Simulation summary

| compound | symmetry | case | method | remark | magnetic moment [Bohr magnetons per atom] | expt. |
|---|---|---|---|---|---|---|
| HfVGe | I4/mmm | - | r2SCAN meta-GGA | - | 0.00 | - |
| IrGaSi | Aea2, no. 41 | - | r2SCAN meta-GGA | - | 0.00 | - |
| PuNTe | P4/nmm, no. 129 | (001)-plane biaxial strain: +3% | MS0 | - | 1.15 | - |
| Ba2CuTaTe5 | P-1 | - | r2SCAN meta-GGA | - | 0.00 | - |
| Gd$_5$In$_3$O | I4/mcm, no. 140 | - | r2SCAN meta-GGA | - | 0.00 | - |
| HfSi$_2$N$_4$ | Pnma, no. 62 | - | r²SCAN+rVV10 | - | 0.00 | - |
| CsInB2N2 | R-3m | - | r²SCAN+rVV10 | - | 0.01 | - |
| BaMg9Ag2 | I41/amd | - | r2SCAN meta-GGA | - | 0.00 | - |
| Y$_8$ZnHf$_7$N$_{16}$ | R-3m, no. 166 | - | r2SCAN meta-GGA | - | 0.00 | - |
| MnSnCl$_4$ | Pmn2$_1$, no. 31 | - | r²SCAN+U+rVV10 | - | 0.00 | - |
| Ti$_4$TaMn$_5$ | P4/mmm, no. 123 | - | r2SCAN meta-GGA | - | 0.38 | - |
| GdRu$_3$B$_2$ | P6/mmm, no. 191 | - | r2SCAN meta-GGA | - | 1.08 | - |
| Al2CrMoO6 | P-3m1 | - | r²SCAN+U | - | 0.30 | - |
| AgCoMnCl$_6$ | P-31c, no. 163 | - | r²SCAN+U | - | 0.78 | - |
| CrPt$_3$ | Pmmn, no. 59 | - | DFT-LDA | not the ground state | 0.45 | Cr0.25Pt0.75 (Pm-3m): saturation moment per atom = 0.63 μB (spontaneous magnetization) |
| Ta$_2$WO$_8$ | Cm, no. 8 | - | r2SCAN meta-GGA | - | 0.00 | - |
| Cd$_6$AuScZrTi$_7$O$_{24}$ | R3, no. 146 | - | r2SCAN meta-GGA | - | 0.00 | - |
| stannite Cu$_2$HgSnSe$_4$ | - | - | r²SCAN+rVV10 | - | 0.00 | - |
| Ca$_2$PdIrF$_8$ | P-1, no. 2 | - | HSE06 hybrid DFT | - | 0.00 | - |
| Y$_2$Al$_{25}$N$_{27}$ | I-4m2, no. 119 | - | r2SCAN meta-GGA | - | 0.00 | - |
| Co$_2$SbP | Pmmn, no. 59 | - | r2SCAN meta-GGA | - | 0.00 | - |
| ScCo$_2$Ga | P4/mmm, no. 123 | - | r2SCAN meta-GGA | - | 0.00 | ScCo2Ga (Fm-3m): saturation moment per atom = 0.125 μB (at 4.2 or 5 K) |
| CoSO$_4$ | I-4, no. 82 | - | r²SCAN+U | - | 0.00 | - |
| TiVC | R-3m, no. 166 | - | r2SCAN meta-GGA | - | 0.00 | - |
| In$_2$SbTe$_5$ | Cm, no. 8 | - | r²SCAN+rVV10 | - | 0.00 | - |
| MnRh3Ga2 | P-3m1 | spins parallel | DFT (PBEsol) | - | 0.73 | - |
| C54 TiSi2 | Fddd | - | r2SCAN meta-GGA | - | 0.00 | - |
| MnAu$_4$Zn$_3$ | I4/mmm, no. 139 | - | r2SCAN meta-GGA | - | 0.54 | - |
| AlWO$_4$ | Cmmm, no. 65 | - | r²SCAN+U | - | 0.00 | - |
| Mg$_{14}$NiCrO$_{16}$ | P4/mmm, no. 123 | - | r²SCAN+U | - | 0.17 | - |
| Mg$_4$Ta$_3$Mo$_6$Ga$_2$C$_6$ | C2/m, no. 12 | - | r2SCAN meta-GGA | - | 0.00 | - |
| PtPdNi$_2$(11-20) slab | R3m, no. 160 | 6.7 Å thick film | DFT (PBEsol) | - | 0.54 | - |